PBE predicts that LaTiO2S (space group P4/mmm, No. 123) has a frequency of the lowest Γ-point optical mode (negative values denote imaginary frequencies) of -136.1 1/cm.
GW (G₀W₀@PBE) predicts that ordered Mg0.5Zn0.5O (space group P3m1, No. 156) (biaxially strained by +1.5% in the (0001) plane) has a theoretical bandgap energy of 3.53 eV. As measured, Mg0.5Zn0.5O (alloy) has a band gap of 4.5 eV (film, metastable solid solution).
PBE predicts that cubic KNbO3 has an energy relative to the R3m phase of 14.26 meV atom⁻¹.
r2SCAN+rVV10 predicts that Mn3As2 (space group P4_2/nmc, No. 137) has a magnetization M of 0.00 Bohr magnetons per atom. In experiments on Mn3As2 (C2/m), the net moment is 0.198 μB/atom (in a field of 10 kOe, at a low temperature, by magnetometry, on a powder).
PET-OMat-S+D3(BJ) (machine-learned potential) gives Al3As2Sb (space group P3m1, No. 156) (biaxially strained by -4.5% in the (11-20) plane) a frequency of the lowest Γ-point optical mode (negative values denote imaginary frequencies) of 36.55 1/cm.
r2SCAN+rVV10 predicts that Pb4HgS5 (space group C2/m, No. 12) has a calculated density of 7.61 g/cc, a decomposition energy ΔEd (compound minus competing phases) of 12 meV atom⁻¹ and an E_coh per atom of 3.43 eV per atom.
r2SCAN+rVV10 gives tetragonal BiOI (space group P4/nmm) a calculated density of 7.94 g/cc, a decomposition energy ΔEd (compound minus competing phases) of -45 meV atom⁻¹ and an E_coh per atom of 3.38 eV per atom. Measurements on it find a density of 7.92 g/cm³ (tetragonal, 298 K).
r2SCAN gives LaLuAl2O6 (space group R32, No. 155) a formation energy from the elements of -3.56 eV per atom.
r2SCAN predicts that Zr4Ga3Ge (space group Pmm2, No. 25) has a calculated density of 7.03 g/cc, a decomposition energy ΔEd (compound minus competing phases) of -1 meV atom⁻¹ and a DOS at EF of 0.48 per eV per atom.
r2SCAN gives As-doped (10^17.4 cm⁻³) CdTe alloyed with 20% ZnTe and grown at 520 °C with an anion share of 0.2 (remark: in holes, at the solubility limit) a base-10 logarithm of the doping limit per cm³ of 19.30.
r2SCAN gives HfZrN2Se (space group P-3m1, No. 164) a calculated density of 8.27 g/cc, a decomposition energy ΔEd (compound minus competing phases) of 1 meV atom⁻¹ and an E_coh per atom of 6.72 eV per atom.
PBE gives NaPtIn2 (space group Fm-3m, No. 225) a calculated density of 9.31 g/cc, a decomposition energy ΔEd (compound minus competing phases) of 45 meV atom⁻¹, an E_coh per atom of 3.12 eV per atom and a DOS at EF of 0.27 per eV per atom.
r2SCAN+U gives Nd2FeO5 (space group C2) a formation energy from the elements of -2.86 eV per atom.
PBEsol gives ordered Ga0.5Al0.5N (space group R3m, No. 160) a frequency of the lowest Γ-point optical mode (negative values denote imaginary frequencies) of 111.9 1/cm, a κl,avg (300 K) of 110.8 W m-1 K-1, a lattice contribution to the thermal conductivity normal to the c axis at 300 K of 136.9 W m-1 K-1 and an average κL at 300 K (isotopically pure) of 120.7 W m-1 K-1.
r2SCAN predicts that B3PS3 (space group C222_1, No. 20) has a calculated density of 2.84 g/cc, a decomposition energy ΔEd (compound minus competing phases) of 85 meV atom⁻¹ and an E_coh per atom of 4.81 eV per atom.
r2SCAN+rVV10 predicts that Ba3N (space group P63/mcm) has a calculated density of 3.96 g/cc and an E_coh per atom of 3.35 eV per atom.
PBE predicts that BaUHg6 (space group P-6m2, No. 187) has a calculated density of 11.87 g/cc, a decomposition energy ΔEd (compound minus competing phases) of 149 meV atom⁻¹, an E_coh per atom of 1.26 eV per atom and a DOS at EF of 1.18 per eV per atom.
r2SCAN gives NbMoCN (space group P3m1, No. 156) a direction-averaged ρλ of 21.40 10⁻¹⁶ Ω m², a (ρλ)_ab of 20.93 10⁻¹⁶ Ω m², a ρ0λ along c of 22.42 10⁻¹⁶ Ω m², a Hill-averaged Poisson ratio of 0.249, a longitudinal wave velocity of the polycrystalline aggregate of 8.443 km s⁻¹ and a shear sound speed (polycrystalline) of 4.878 km s⁻¹.
r2SCAN+rVV10 predicts that Ru2Ge3 (space group Pbcn) has a theoretical bandgap energy of 0.54 eV. In experiments on Ru2Ge3 (Pbcn), the band gap is 0.52 eV (orthorhombic, resistivity vs temperature).
PBE predicts that InBN2 (space group P-4m2, No. 115) ((001) in-plane biaxial strain of +1%, no out-of-plane cell relaxation) has a theoretical bandgap energy of 0.64 eV.
r2SCAN predicts that NbRhSb (space group F-43m, No. 216) has a calculated density of 8.89 g/cc, an E_coh per atom of 5.25 eV per atom and a DOS at EF of 0.63 per eV per atom.
r2SCAN predicts that AlB2-type YB2 has a mean atomic volume of 12.2 A^3/atom. In the lab, it shows a volume of 12.12 Å³/atom (diffraction).
r2SCAN predicts that Ca2ZnMoN4 (space group I-4, No. 82) has a calculated density of 4.15 g/cc, a decomposition energy ΔEd (compound minus competing phases) of 61 meV atom⁻¹ and an E_coh per atom of 4.67 eV per atom.
r2SCAN+D3(BJ) gives an atomically thin sheet of AuInSe2 (two monolayers stacked with a 180° twist, gold above selenium) a density of states within about 0.2 eV of the Fermi energy of 0.153 states/eV per atom.